First-principles data

Calculations on Pd2TeSe6 [R-3] (wavelength: 633, thickness: 10) with r²SCAN yield an average C_abs/V of a small sphere in water (λ = 400–700 nm) of 11.4 μm² per μm³, an average C_abs/V of a small sphere in water (λ = 700–1350 nm) of 2.5 μm² per μm³ and a mean imaginary relative permittivity ε″ due to interband transitions in the 800–2500 nm range of 74.9.

Calculations on NbFeSb half-Heusler with PBEsol yield a lattice parameter along the a axis of 5.888 angstrom, a density of 8.804 g/cm^3, an average nearest-neighbor distance of 2.549 angstrom, a min. Sb–1NN distance of 2.549 angstrom and a longest center-to-vertex distance in the Sb coordination polyhedron of 2.549 angstrom. Experiment gives it a = 5.95 Å (half-Heusler, ceramic).

Calculations on AuBr [Cmme] with r2SCAN+rVV10 yield an E_f of -0.10 eV/atom. When AuBr (phase not stated) is measured, the formation enthalpy is -14.2 kJ/mol (298 K).

With r²SCAN, we obtain for Ca2BeN2 [I4/mmm] a highest hole effective mass in any crystal direction of 15.13 m_e, an energy separation between the highest and second-highest valence bands at the VBM k-point of 0.00 eV, a minimum energy separation to the next conduction band for states near the CBM of 1.50 eV and a smallest energy separation to the next band among states near the valence band maximum of 0.00 eV.

Calculations on NaCuCo2O4 [No. 194] with r²SCAN yield a density of 5.84 g/cm^3, an energy relative to competing phases of 1 meV atom⁻¹ and a cohesive energy per atom of 4.57 eV/atom.

With PBE, we obtain for the (311) surface of Co [Fm-3m] (13.8 Å film) an average nearest-neighbor distance of 2.444 angstrom, a z_max − z_min of the slab's atomic positions of 12.50 angstrom and a min. internuclear distance of 2.395 angstrom.

Calculations on MnFeNi [No. 156] with PBE (remark: doubtful: it includes the strain energy of another functional's geometry) yield an E_f of 0.09 eV/atom.

Calculations on L12 MgPt3 with PBE yield a density of 16.28 g/cm^3, an energy relative to competing phases of -58 meV atom⁻¹, a cohesive energy per atom of 5.11 eV/atom and a D(EF) of 1.03 per eV per atom.